Laboratory data

compound, source, unit cell volume
"GaSe (P-6m2, 8 atoms per cell, diffraction)", experimental, "193.1 Å³, or 24.14 Å³ per atom"
"C7H8N6O2S (P-1, 48 atoms per cell, 296 K, diffraction)", experimental, "507.1 Å³, or 10.57 Å³ per atom"
"CsAlH4 (Pnma, 24 atoms per cell, neutron powder diffraction)", experimental, "482.1 Å³, or 20.09 Å³ per atom"
"TiFe2 (C14, P63/mmc, 12 atoms per cell)", experimental, "152.7 Å³, or 12.73 Å³ per atom"
"LaTiNO2 (alloy, Imma, Z = 4, 300 K, synchrotron powder XRD)", experimental, "245.8 Å³, or 12.29 Å³ per atom"
"CaSiO3 (P-1, Z = 6, diffraction)", experimental, "376.7 Å³, or 12.56 Å³ per atom"
"SnO2 (rutile, P42/mnm, Z = 2, 298 K)", experimental, "71.5 Å³, or 11.92 Å³ per atom"
"Y2Fe17 (Th2Ni17 type, P63/mmc, 38 atoms per cell)", experimental, "515.2 Å³, or 13.56 Å³ per atom"
"Eu3B2O6 (R-3c, hexagonal axes, Z = 6, diffraction)", experimental, "893.3 Å³, or 13.54 Å³ per atom"
"ErPt3 (Pm-3m, 4 atoms per cell, diffraction)", experimental, "66.53 Å³, or 16.63 Å³ per atom"
"Sm3Co29Si4B10 (P4/nmm, 92 atoms per cell, diffraction)", experimental, "991.7 Å³, or 10.78 Å³ per atom"
"CuP4O11 (P-1, 64 atoms per cell, diffraction)", experimental, "786 Å³, or 12.28 Å³ per atom"